[DFT-r2SCAN] Mg8Pd2Zn (C2/m): volume = 19.0 A^3/atom
[DFT-r2SCAN] Y₃AlN (Cmcm): volume = 22.1 A^3/atom
[SevenNet-l3i5 (machine-learned potential)] Pd₃CoPtNi₅ (Pm), biaxial ε∥ = -1.5%, (001) plane: volume = 12.7 A^3/atom
[revTPSS] CsRb2Na3P2 (R-3m): volume = 36.8 A^3/atom
[r2SCAN+U] Sr₂CoTeO₆ (P2₁/c): volume = 12.6 A^3/atom
[DFT-r2SCAN] KBi(NO3)Cl3 (P21/c): volume = 20.7 A^3/atom; vs observed: volume = 20.47 Å³/atom (diffraction)
[DFT-HSE06] Nb₇Ir (I4/mmm): volume = 17.1 A^3/atom
[DFT-HSE06] ordered In₀.₅Ga₀.₅AlO₃ (C2/c): volume = 11.6 A^3/atom
[MS2] cristobalite-type BPO₄: volume = 10.6 A^3/atom; vs observed: volume = 10.38 Å³/atom (diffraction)
[DFT-PBEsol] ZrV₂C₂ (R3̄m): volume = 11.5 A^3/atom
[r2SCAN+rVV10] RbAtCl₄ (I4/mcm): volume = 34.0 A^3/atom
[DFT-r2SCAN] Lu₂Ru₁.₂₅Ti₀.₇₅O₇ (Fd3̄m), randomly substituted solid solution: volume = 11.5 A^3/atom
[r2SCAN+rVV10] C₁₅H₁₁BrO₂S (P1̄): volume = 10.5 A^3/atom
[DFT-r2SCAN] LiBC (R3m): volume = 8.0 A^3/atom
[r2SCAN+rVV10] BeB₂H₆ (Ibam): volume = 8.3 A^3/atom
[r2SCAN+rVV10] C12H12Br4CuN2 (P-1), -0.8% biaxial strain in the (100) plane: volume = 11.9 A^3/atom; vs observed: unstrained C12H12Br4CuN2 (P-1): volume = 12.62 Å³/atom (120 K, diffraction)
[DFT-r2SCAN] LaMg11Cu (C2/m): volume = 22.8 A^3/atom
[DFT-r2SCAN] Pt₈Al₂Sb (C2/m): volume = 15.7 A^3/atom
[DFT-r2SCAN] V3C2As (P63/mmc): volume = 10.8 A^3/atom
[optB86b-vdW] NbNiGe (P4/nmm): volume = 14.5 A^3/atom
[PET-OMat-S (machine-learned potential)] Fe4Sn3 (I4/mmm): volume = 16.9 A^3/atom
[r2SCAN+SOC] Li₂Pb₂Se₃ (C2/m): volume = 25.9 A^3/atom
[DFT-r2SCAN] C₂₄H₅₆BiI₉N₄ (P1̄), uniaxially strained by +3% along [010] (remark: doubtful: the cell isn't fully relaxed): volume = 13.1 A^3/atom; vs observed: unstrained C24H56BiI9N4 (P-1): volume = 12.49 Å³/atom (290 K, diffraction)
[TM] TaCo₂ (Fd3̄m): volume = 12.3 A^3/atom; vs observed: volume = 12.59 Å³/atom (diffraction)